Crystal, Space group, System, Functional, Remark, Result, expt.
Tl2MnBr4, P21/m, -, r2SCAN+U+rVV10, -, Mn spin moment magnitude (with SOC) 4.38 μB, -
SrLaPd5Ge2, P4/mmm, -, r2SCAN, -, shear modulus of elasticity 22.8 GPa; tensile modulus 63.4 GPa; negative ratio of transverse to axial strain 0.39; density ρ 8.64 g/cc; bulk modulus B 93.2 GPa; universal anisotropy index A^U 0.70, -
Ag2MgGeSe4, I-4, -, r2SCAN+rVV10 and r2SCAN, -, "band center of the strongest IR absorption 287 cm^-1; intensity of the strongest IR band 449 km/mol; total infrared intensity 1397 km/mol; ω_LO,max 306 cm^-1", -
BaPtCd2, Cmcm, -, r2SCAN, -, width of the photon-energy range with hyperbolic dispersion 0.00 eV; interband ε_2 averaged over 800–2500 nm 29, -
tin(100) on top of lanthanum indate (100), -, -, r2SCAN+rVV10, this method failed a lab check: a work of adhesion's change between two substrates, ideal work of separation 1.00 J/m2; adhesion energy W_ad (capped at twice the metal's surface energy) 1.00 J/m2; θ_c 46.7 deg, -
Na2TlInS4, P2/m, -, r2SCAN, -, average atomic basin volume of sodium from Bader analysis 9.4 Å3; average atomic basin volume of thallium from Bader analysis 19.1 Å3; average atomic basin volume of indium from Bader analysis 15.2 Å3; average atomic basin volume of sulfur from Bader analysis 30.0 Å3, -
beta-SrCN2, R-3m, -, r2SCAN, -, V_zz(Sr) 5.94 ×10²¹ V/m²; asymmetry parameter of the electric field gradient at Sr 0.00; Sr quadrupolar coupling magnitude 43.8 MHz; highest nuclear quadrupole resonance frequency of strontium 7.30 MHz; V_zz(C) -4.19 ×10²¹ V/m²; asymmetry parameter of the electric field gradient at C 0.00, -
NaBa2PuO6, Fm-3m, -, r2SCAN, -, Pu spin moment magnitude (with SOC) 1.06 μB, -
Tl2InGaTe4, P42/mcm, -, r2SCAN+rVV10, -, B_0 28 GPa, -
MgTiAu2, Fm-3m, -, r2SCAN, -, electronic DOS at the Fermi energy 0.62 per eV per atom, -
ScVPt6, P4/mmm, -, r2SCAN, -, electronic DOS at the Fermi energy 0.58 per eV per atom, -
Sn2TaNbTe4, P-6m2, -, r2SCAN+rVV10, -, n(Sn 5s) per atom summed over filled states 1.8; centroid of the occupied Sn 5s PDOS (E_F = 0) -6.53 eV; n(Sn 5p) per atom summed over filled states 2.2; centroid of the occupied Sn 5p PDOS (E_F = 0) -2.60 eV; n(Ta 5d) per atom summed over filled states 4.2; centroid of the occupied Ta 5d PDOS (E_F = 0) -2.38 eV, -
monoclinic gallia, -, (Ga_i + Be_Ga) complex, HSE06, Be_Ga–Ga_i(+2) has rearranged away from the named sites; shallow levels aren't counted, charge state stable across the entire band gap 2 e, -
ordered In0.5Ga0.5Se, R3m, -, r2SCAN+rVV10, -, heat of formation -0.64 eV atom⁻¹, -
La4GeSe2S, Imma, -, r2SCAN+rVV10, -, n(La 5d) per atom summed over filled states 2.0; n(La 4f) per atom summed over filled states 0.2; centroid of the occupied La 4f PDOS (E_F = 0) -2.22 eV; n(Ge 4s) per atom summed over filled states 1.3; centroid of the occupied Ge 4s PDOS (E_F = 0) -7.78 eV; n(Ge 4p) per atom summed over filled states 3.0, -
Y7Rh2Se2, Imm2, -, r2SCAN, -, ε_2^inter(0.5 eV) 49; ε_2^inter(0.75 eV) 39; ε_2^inter(1 eV) 32; ε_2^inter(1.25 eV) 25; ε_2^inter(1.5 eV) 18; ε_2^inter(2 eV) 11, -
LaEuPo2, P4/mmm, -, HSE06, -, magnetization M 1.76 μ_B/atom, -
PbZn(SO4)2, R-3, -, r2SCAN, -, hole effective mass m_h* in the (001) plane 4.3 mₑ; effective mass of holes in the c direction 14 mₑ, -
SrAg2GaSn, I4mm, -, SevenNet-0 (machine-learned potential), -, wavenumber of the lowest-lying optical phonon at the Brillouin zone centre (negative if imaginary) -27.69 cm^-1, -
KMnF4 (potassium tetrafluoromanganate(III)), P21/c, -, r2SCAN+U, -, Curie point temperature 25 K; T_MFA 60 K; Weiss temperature 60 K; spin-wave bandwidth 15 meV, "Curie-Weiss temperature = -45 K (powder, magnetic susceptibility)"
V2O5 (vanadia), P1, -, r2SCAN+rVV10, -, atomic volume 13.2 A^3/atom, V2O5 (Pmmn): volume = 12.91 Å³/atom (diffraction)
Y5Mg2Ni2, Cmce, -, r2SCAN, -, electronic DOS at the Fermi energy 0.78 per eV per atom, -
Hf4MnN2, Cmcm, -, r2SCAN, -, calculated SOC-corrected band gap 0.00 eV, -
NiCoS4, P21/c, "j: 0.1, double counting: fixed, bands: r2scan, kelvin: 600", r2SCAN+DMFT at 600 K with J = 0.1 eV and a fixed double counting, -, magnetic-ion contribution to the states at the poorer edge of the DMFT gap (0 if there is no gap or a wide band sets it) 0.00 %, -